Computed values

We ran r2SCAN+rVV10 with HSE06 band edges on C_Sb in hexagonal SrCuSb [P63/mmc, No. 194] (growth conditions most conducive to defect formation) and found that its defect formation energy at mid-gap is 2.88 eV.
We ran r2SCAN+rVV10 on monoclinic ordered NaInTe0.5S1.5 [C2, No. 5] and found that its electron density-of-states effective mass is 0.27 m₀, its conduction band effective density of states Nc at room temperature is 3.5e+18 per cm³, its energy separation to the next conduction band is 1.26 eV, its valence-band hole effective mass is 0.89 m₀, its valence-band density-of-states effective mass is 0.93 m₀ and its 300 K effective density of valence-band states NV is 2.2e+19 per cm³.
When a (110) slab of cubic Mn3AlC [Pm-3m, No. 221] (top layer a half-occupied layer of Mn, then MnAlC) is calculated with r²SCAN, the work function φ is 3.7 eV.
When Hf2NiS4 [Cm] is calculated with HSE06, the cell volume per atom is 19 Å3/atom.
We ran Meep, on r2SCAN on Fe4Zn [I4/m] and found that its photomask dense-line image contrast is 98.1 % and its best focus (BF) difference between two pitches on the photomask is 5.9 nm.
We ran r2SCAN+rVV10 on a trigonal CaZn2P2(0001)/cubic BAs(111)B junction and found that its work of separation per unit area is 1.37 J/m², its shortest interatomic distance across the interface is 1.70 Å and its interface dipole Δ is -1.06 eV.
When Li_Mg in cubic Li2MgSi [P-43m, No. 215] (3c site (0, 0.5, 0.5), most favorable growth conditions for this defect) is calculated with r2SCAN with HSE06 band edges, the E_f(q = 0, EF = E_VBM) is 0.16 eV and the E_f(q = -1, EF = E_VBM) is 0.17 eV.
We ran r2SCAN with HSE06 band edges on N_O in monoclinic DyMoO4Cl [C2/m, No. 12] (Wyckoff 8j, (x, y, z) = (0.2, 0.31, 0.15), defect E_f minimized over growth conditions) and found that its defect formation energy at mid-gap is 2.75 eV.
When trigonal ZrTe2(0001) on top of rhombohedral KYS2(0001) is calculated with r2SCAN+rVV10 with HSE06 band edges (remark: this method failed a lab check: a barrier's change between two metals on one substrate), the φBn is 2.94 eV and the φBp is 0.309 eV.
When Se substituting for Sb in CsK2Sb [Fm-3m] (1 in 8) is calculated with BLYP (remark: doubtful: it includes the strain energy of another functional's geometry), the substitutional energy is -0.6 eV.
We ran r²SCAN on hexagonal nickel carbide (Ni3C) [P6322, No. 182] and found that its optical reflectivity at a wavelength of 589 nm is 45.51 %, its real part of the complex refractive index at 589 nm is 2.739, its optical extinction coefficient at a wavelength of 589 nm is 2.475, its real part of the complex refractive index at 193 nm is 1.254 and its optical extinction coefficient at a wavelength of 193 nm is 1.602.
We ran r²SCAN on rhombohedral YSiO [R-3m, No. 166] and found that its Y root mean square displacement (1D RMSD) at 0 K is 0.036 Å, its Si root mean square displacement (1D RMSD) at 0 K is 0.049 Å and its O root mean square displacement (1D RMSD) at 0 K is 0.055 Å.
We ran r²SCAN on V_Bi[0] in monoclinic Pd3Bi2S2 [C2/m, No. 12] (Wyckoff 4i, x = 0.28, y = 0, z = 0.78, bismuth-rich growth) and found that its formation energy without structural relaxation is 0.58 eV and its change in net magnetic moment is 0.0 μ_B.
When a (110) slab of monoclinic YGaO3 [C2/c, No. 15] (top layer O, then Y) is calculated with r²SCAN, the position of filled surface states above the valence band edge is 0.61 eV and the average surface stress (fxx + fyy)/2 (positive in tension) is 1.7 N/m.
When Tutton salt K2Co(SO4)2·6H2O is calculated with r2SCAN+U, the average on-site plus induced spin moment μs per Co is 3 μ_B.
We ran r²SCAN on rhombohedral bismuth ferrite and found that its lowest zone-centre optic mode frequency (negative when imaginary) is 81.46 cm^-1.
When Ta_Zr in orthorhombic zirconium pyrophosphate (ZrP2O7) [Pnnm, No. 58] is calculated with r2SCAN with HSE06 band edges (remark: further charges may be stable; The perfect crystal gains by a distortion that a defect or a carrier set off in another calculation, so it is probably unstable at 0 K, and these numbers are for the undistorted form), the (+/0) CTL above the VBM is 4.75 eV and the (+/0) CTL below the CBM is 1.32 eV.
We ran HSE06 on Magnéli phase V5O9 [P-1, No. 2] and found that its formation energy is -2.7 eV per atom. Measurements on it find a formation enthalpy of -3393 kJ/mol (powder, 298.15 K, combustion calorimetry).
When triclinic CaAs2P [P-1, No. 2] is calculated with r2SCAN+rVV10, the formation energy is -0.7 eV per atom.
We ran HSE06 on Nb on Al's site in amorphous LaAlO3 (remark: this method missed its lab check; a learned potential made the glass; only 2 of 6 sites gave a value) and found that its standard deviation of the site distribution of vertical levels for the +1 to 0 transition, referenced to the valence band top is 0.12 eV and its standard deviation of the site distribution of vertical levels for the 0 to -1 transition, referenced to the valence band top is 0.01 eV.
We ran r2SCAN with HSE06 band edges on Sb_Ge in wurtzstannite copper zinc germanium sulfide (growth conditions most conducive to defect formation) and found that its E_f(q = +1, EF = E_VBM) is 0.90 eV, its E_f(q = 0, EF = E_VBM) is 1.60 eV and its E_f(q = -1, EF = E_VBM) is 2.75 eV.
When triclinic PtInF6 [P-1, No. 2] (temp. 300 K) is calculated with r²SCAN, the ω at 50% κph accumulation is 51 cm^-1 and the ω at 90% κph accumulation is 122 cm^-1.
We ran DD-RSH-CAM on F on O's site in SiP2O7 [P63/m] (site 12i at 0.06 0.33 0.09) and found that its (+/−) CTL above the VBM is 6.65 eV and its (+/−) CTL below the CBM is 4.53 eV.
We ran r²SCAN on tetragonal LaTiTaGe2 [I-4m2, No. 119] and found that its D(EF) is 0.63 per eV per atom.
When tetragonal Cu4TiTe4 [I-42m, No. 121] is calculated with HSE06, the electronic dielectric constant is 9.92, the refractive index (RI) is 3.15, the linear birefringence is 0.026, the reflectivity below the band gap is 0.268 and the electronic polarizability is 38.2 Å³ per formula unit.
When tetragonal SrPd4Bi2 [P42/mnm, No. 136] is calculated with r²SCAN, the bare Drude plasma energy is 3.30 eV, the minimum Drude plasma frequency over polarization directions is 2.71 eV, the position of the lowest plasmon resonance is 11.43 eV, the Q_LSP (−ε′/ε″) at 633 nm is 0.49, the absorptance averaged over the solar spectrum in the opaque limit is 39 % and the VLT (10 nm film) is 33 %.
We ran r2SCAN with HSE06 band edges on Ta_Y in M-yttrium tantalate [C2/c, No. 15] (growth conditions most conducive to defect formation) and found that its E_f(q = +2, EF = E_VBM) is -6.65 eV, its E_f(q = +1, EF = E_VBM) is -2.67 eV, its E_f(q = 0, EF = E_VBM) is 2.33 eV, its E_f(q = -1, EF = E_VBM) is 7.40 eV, its E_f(q = -3, EF = E_VBM) is 18.64 eV and its E_f(q = -4, EF = E_VBM) is 23.95 eV.
When a (102) slab of triclinic Y3NbO7 [P-1, No. 2] (top layer O, then O and O, from the bulk band edges) is calculated with HSE06, the surface electron affinity (EA) is 3.0 eV.
We ran r²SCAN on orthorhombic KFe2Sb2 [Cmmm, No. 65] and found that its formation energy is -0.1 eV per atom.
When tetragonal Ca2PtCu3Ge4 [P-4m2, No. 115] is calculated with r²SCAN, the absorption cross section per particle volume (C_abs/V) for a small sphere immersed in water, 400 to 700 nm is 28 μm²/μm³ and the absorption cross section per particle volume (C_abs/V) for a small sphere immersed in water, 700 to 1350 nm is 4.2 μm²/μm³.
We ran r2SCAN+D3(BJ) on tetragonal ordered K0.5Na0.5CsSe [P4mm, No. 99] and found that its electron effective mass is 0.38 m₀.
We ran r²SCAN on SrMnZr2N4 [Cmcm] and found that its largest local spin moment inside an integration sphere is 3.04 μ_B.